Calculated properties

AlBAs2 [P-4m2, No. 115]; PET-OMAD-S (machine-learned potential); lowest optical phonon at the zone centre (negative if imaginary) 111.2 cm⁻¹; mean linear thermal expansion coefficient at 300 K 3.993 10⁻⁶/K; thermal expansion coefficient across the c axis at 300 K 1.325 10⁻⁶/K; thermal expansion coefficient along the c axis at 300 K 9.328 10⁻⁶/K; mean Grüneisen parameter at 300 K 0.573; heat capacity at constant pressure at 300 K 82.32 J/(mol K)
PtAu [P4/mmm, No. 123]; PET-OMAD-S (machine-learned potential); mean linear thermal expansion coefficient at 300 K 11.17 10⁻⁶/K; mean Grüneisen parameter at 300 K 2.875; heat capacity at constant pressure at 300 K 50.02 J/(mol K); entropy at 298.15 K 85.58 J/(mol K)
rock-salt AgCl [Fm-3m]; PBEsol; mean linear thermal expansion coefficient at 300 K 27.17 10⁻⁶/K; mean Grüneisen parameter at 300 K 2.320; heat capacity at constant pressure at 300 K 51.46 J/(mol K); entropy at 298.15 K 95.14 J/(mol K) [lab value: linear thermal expansion coefficient = 31 10⁻⁶/K (300 K), Grüneisen parameter = 2.12 (expansion), heat capacity = 50.8 J/(mol K) (298.15 K, evaluated compilation), standard entropy = 96.23 J/(mol K) (chlorargyrite, 298.15 K)]
Ba3Ho2O6 [R-3c, No. 167]; a learned potential, harmonic, on a structure that the potential relaxed and DFT didn't; ratio of the lowest phonon gap's upper edge to its lower (1 if there is no gap) by a learned potential 1.07; zero-point energy by a learned potential 43.0 meV per atom; vibrational entropy at 298 K by a learned potential 321 J/(mol K)